Calculated properties

Q: What does r2SCAN meta-GGA give for Sr3CaO4 (space group Pm-3m)?
A: The ρ is 4.64 g cm⁻³, the E<sub>compound</sub> − E<sub>competing</sub> phases is 37 meV atom⁻¹ and the atomisation energy per atom is 5.35 eV/atom.

Task: estimate the r2SCAN+rVV10 result for triclinic C<sub>6</sub>H<sub>10</sub>INO<sub>2</sub> (space group P-1).
Answer: electron mass 13° off the [110] direction 1.7 m₀ and electron mass 7° off the [1−10] direction 11 m₀

Task: estimate the r2SCAN meta-GGA result for In6GaP4As3 (space group R3m).
Answer: volume per atom 26.1 Å3/atom

Task: estimate the DFT-LDA result for trigonal ordered PbGe<sub>0.5</sub>Si<sub>2.5</sub> (space group P3m1) (lattice fixed to that of Sn<sub>2</sub>GeSi<sub>5</sub>).
Answer: mean density of states in a window of roughly ±0.2 eV centred on E<sub>F</sub> 0.160 states/eV per atom

Task: estimate the r2SCAN+U result for monoclinic NdFeGe<sub>2</sub>O<sub>7</sub> (space group P2<sub>1</sub>/c).
Answer: ρ 5.47 g cm⁻³ and E<sub>compound</sub> − E<sub>competing</sub> phases -2 meV atom⁻¹

Q: What does r2SCAN+rVV10 give for monoclinic Pb<sub>4</sub>BiMn<sub>5</sub>Te<sub>10</sub> (space group C2/m)?
A: The modulus of elasticity in shear is 24 GPa and the elastic modulus (E) is 63 GPa.

Task: estimate the r2SCAN+rVV10 result for a configurationally random alloy of Si<sub>0.242</sub>Sn<sub>0.758</sub>Se<sub>2</sub> (space group P-3m1).
Answer: mean Sn–Se NN distance 2.70 Å and mean Si–Se NN distance 2.51 Å

Task: estimate the r2SCAN and r2SCAN+rVV10 result for PdS2 (space group C2/m).
Answer: optical dielectric constant 16.6, ionic permittivity 1.60, refractive index 4.07, birefringence δ 1.475, normal-incidence reflectivity from ε<sub>∞</sub> 0.366 and electronic polarizability α<sub>e</sub> 11.3 Å³ per formula unit

Task: estimate the r2SCAN meta-GGA result for a random alloy of MgTi0.5Ge0.5O3 (space group R-3).
Answer: alloy mixing energy E<sub>mix</sub> 15.0 meV atom⁻¹, Ω (regular solution model) 0.300 eV per shared site, ρ 4.42 g cm⁻³ and relative volume of mixing ΔV<sub>mix</sub>/V<sub>Vegard</sub> 0.1 %

Task: estimate the r2SCAN shifted to the HSE06 gap + SOC result for BaPbGeO4 (space group P212121).
Answer: refractive index n<sub>a</sub> at 589 nm 2.01, n<sub>b</sub>(589 nm) 2.01 and refractive index at 589 nm for light polarized along c 2.03

Task: estimate the r2SCAN+rVV10 result for black P (space group Cmce).
Answer: modulus of elasticity in shear 22.5 GPa, elastic modulus (E) 55.5 GPa, Poisson's ratio ν 0.23, ρ 2.61 g cm⁻³, bulk modulus (K) 25.0 GPa and universal elastic anisotropy index 12
As measured, it has a Young's modulus of 46 GPa (black phosphorus, suspended few-layer flakes 4-30 nm thick, in high vacuum, AFM nanoindentation), a density of 2.69 g/cm³ (black, orthorhombic, 295 K) and a bulk modulus of 29.8 GPa (A17 orthorhombic, 300 K, high-pressure powder XRD in diamond anvil cell). As measured, P (white, I-43m) has a shear modulus of 1.77 GPa and a Poisson's ratio of 0.335.

Q: What does r2SCAN meta-GGA give for tetragonal VNiGa (space group I4mm)?
A: The density of states at the Fermi level is 0.71 per eV per atom.